Sc2MoGa5 (space group I4mm, tetragonal) was studied in MS-PBEl (remark: doubtful: it includes the strain energy of another functional's geometry), where its formation energy equals -0.44 eV per atom.
Within DFT (r2SCAN), Ge5Se4S (space group C2/m) is found to have a formation energy of -0.13 eV per atom.
Within DFT (r2SCAN), ZrRh5In4 (space group P4/mmm, tetragonal) is found to have a formation energy of -0.61 eV per atom.
Y3Sc2Ru2 (space group C2/m, monoclinic) was studied in DFT (r2SCAN), where its formation energy equals -0.30 eV per atom.
HfCo3 (space group Pm-3m) was studied in SevenNet-l3i5 (machine-learned potential), where its formation energy equals -0.29 eV per atom.
Within DFT (r2SCAN), Tb3Tl5 (space group Cmcm, orthorhombic) is found to have a formation energy of -0.43 eV per atom.
Within DFT (PBEsol), TaZnAl2 (space group P4/mmm, tetragonal) is found to have a formation energy of -0.17 eV per atom.
Within RPA@r2SCAN, TiAl2Si (space group I-4m2, tetragonal) is found to have a formation energy of -0.37 eV per atom.
Within DFT (LDA), MgCdO2 (space group R3m, rhombohedral) (remark: doubtful: it includes the strain energy of another functional's geometry) is found to have a formation energy of -1.99 eV per atom.
Within DFT (r2SCAN), V9Hg2B16 (space group R-3m, rhombohedral) (spin-paired calculation) is found to have a formation energy of -0.68 eV per atom.
Within DFT (r2SCAN), Pd4GaBi5 (space group C2/m, monoclinic) is found to have a formation energy of -0.24 eV per atom.
LaAmCl4 (space group C2/c, monoclinic) was studied in r2SCAN+rVV10, where its formation energy equals -2.56 eV per atom.
Within r2SCAN+D3(BJ)-ATM, MgZn5S2Se4 (space group Cm) (remark: doubtful: it includes the strain energy of another functional's geometry) is found to have a formation energy of -1.00 eV per atom.
Within r2SCAN+rVV10, Ba2SrIr (space group Cmcm, orthorhombic) is found to have a formation energy of -0.14 eV per atom.
Within MACE-MPA-0 (machine-learned potential), IrSbTe (space group Pmn21) is found to have a formation energy of -0.43 eV per atom.
Within r2SCAN+rVV10, LaCO (space group C2/m, monoclinic) is found to have a formation energy of -2.15 eV per atom. When it is measured, the formation enthalpy is -1339 kJ/mol for La2O2C2 (CO equilibrium pressure over La2O3 + C).